Simulation summary

HSE06 run on PbSe₀.₇₄₃Te₀.₂₅₇ [Fm3̄m, #225], random alloy finished: calculated band gap = 0.8 eV
HSE06 run on tetragonal Mn₄Ce₄SiGe₃ [I4mm, #107], P = 5 GPa finished: calculated band gap = 0.0 eV
HSE06 run on triclinic C₁₈H₄₂O₂OsP₂ [P1̄, #2] finished: calculated band gap = 3.6 eV
HSE06 run on monoclinic C₅H₉NOS [P2₁/c, #14] finished: calculated band gap = 5.0 eV
HSE06 run on trigonal Re₆Sr₄O₁₉ [P3̄m1, #164] finished: calculated band gap = 0.0 eV
HSEsol run on rhombohedral ordered Ga₀.₅Al₁.₅O₃ [R3, #146] finished: calculated band gap = 7.0 eV; vs lab value: Ga0.5Al1.5O3 (alloy, R-3c): band gap 7.88 eV (film, XPS energy-loss onset)
HSE03 run on rhombohedral ordered In₀.₅Ga₀.₅P [R3m, #160] finished: calculated band gap = 1.4 eV; vs lab value: In0.5Ga0.5P (phase not stated): band gap 1.8 eV
HSE06 run on Be4ZrTi [Immm] finished: calculated band gap = 0.0 eV